Compound, Symmetry, Case, Functional, Remark, Result, measured
AGGS, "I-4, tetragonal", -, TASK, -, calculated energy difference ΔEg between the smallest direct and fundamental band gaps in TASK 0.15 eV, -
hafnium carbodiimide, "C2/m, monoclinic", -, r2SCAN+D4, -, ΔEf -0.57 eV/atom, -
SrWS4, I41/a, -, HSE06@PBE, -, calculated minimum direct band gap 2.148 eV, -
BiTlCs2F6, "P-3m1, trigonal", -, DFT-r2SCAN, -, theoretical density 4.84 g cm⁻³; ΔE vs. competing phases 110 meV atom⁻¹; atomization energy per atom 3.62 eV/atom, -
TaTiC2, P4/mmm, -, DFT-PBEsol, -, elastic Debye temperature θD 719.6 K, -
rock-salt hafnium nitride, "Fm-3m, cubic", compare: structure, RPBE against the same structure, -, RPBE energy above the lower-energy polymorph in the attempt's report 24 meV atom⁻¹, -
PbCuSeF, P4/nmm, -, DFT-r2SCAN, -, ΔEf -1.17 eV/atom, -
3R-CuInO2, -, -, DFT-PBEsol, without LO-TO splitting, highest-frequency Γ mode without LO–TO splitting 655 cm⁻¹, "highest zone-centre phonon 678 cm⁻¹ (3-layer polytype, powder, Raman)"
AlPtSr, "Pnma, orthorhombic", -, DFT-r2SCAN, -, theoretical density 7.55 g cm⁻³; ΔE vs. competing phases 56 meV atom⁻¹; atomization energy per atom 4.58 eV/atom; DOS at EF 0.48 per eV per atom, -
Ag4Br3Cl, "Pm-3m, cubic", -, DFT-PBEsol, -, "Hill shear modulus 9.91 GPa; E_Hill 28.00 GPa; ω_max(Γ) of the simulation cell 145.5 cm⁻¹; energy relative to the composition-weighted average of AgCl and AgBr in their Fm-3m forms 4.234 meV atom⁻¹; Poisson's ratio (Voigt–Reuss–Hill average) 0.413; speed of sound (longitudinal, polycrystalline) 3.175 km s⁻¹", -
Nb3AsP2, "Cm, monoclinic", "ordering with Cm symmetry, 42% of pairs unlike", PET-MAD-S 1.6 (machine-learned potential), -, energy per atom referenced to the Cm-ordered phase with 25% unlike pairs 4.128 meV atom⁻¹, -
half-Heusler lithium zinc nitride, -, -, DFT (LDA), -, volume per atom 9.2 Å³ per atom, volume 9.67 Å³/atom (diffraction)